GGA-PBEsol run on Y2CoMnO6 [R-3] finished: density = 6.255 g/cm³, mean distance to the nearest neighbour = 1.975 Å, lattice constant a = 5.362 Å, lattice constant c = 12.40 Å, mean distance from the Mn site to its 6 nearest neighbours = 1.912 Å
HSE run on Na3IrCl7 [Cm] finished: sizes of the largest moments within atomic spheres (Ir) = 0.59 μB
r²SCAN run on In8Bi [I4/mmm] finished: states at Fermi level with spin-orbit coupling = 0.43 per eV per atom
r2SCAN+rVV10 with HSE06 band edges run on chalcopyrite AgGaSe2 [I-42d], interstitial Ag, in the growth that favours it most finished: formation energy with Fermi level in mid gap = 1.08 eV
HSE run on BiCoO(AsO4) [P-1] finished: sizes of the largest moments within atomic spheres (Co) = 2.62 μB
PET-OMat-S (machine-learned potential) run on FeVSb2O8F2 [P-1] (remark: without LO-TO splitting) finished: highest zone-center phonon = 845 cm⁻¹
r²SCAN run on BiScO3 [Pcca] finished: volume = 15.1 Å³ per atom; vs experiment: BiScO3 (C2): volume = 13.73 Å³/atom (diffraction)
r²SCAN run on Y2Rh5Zn2Sb [P4/mbm] finished: states at Fermi level with spin-orbit coupling = 0.42 per eV per atom
r2SCAN+rVV10 run on K4CrNp3S8 [R-3m] finished: site moments (Cr) = 3.27 μB, site moments (Np) = 3.55 μB
LDA run on Cd2Pb2AsP2Sb [C2] finished: theoretical band gap = 0.00 eV
PET-OMat-S (machine-learned potential) run on KTiF2Cl2 [P4/mmm] finished: lowest optical phonon at the zone centre (negative if imaginary) = 76.83 cm⁻¹
r2SCAN+rVV10 run on alpha-Cs3Sb2Cl9 [P-3m1] finished: energy above hull = 0.0 meV/atom, cohesive energy = 3.13 eV/atom, density = 3.55 g/cm³, formation energy with spin-orbit coupling = -1.711 eV/atom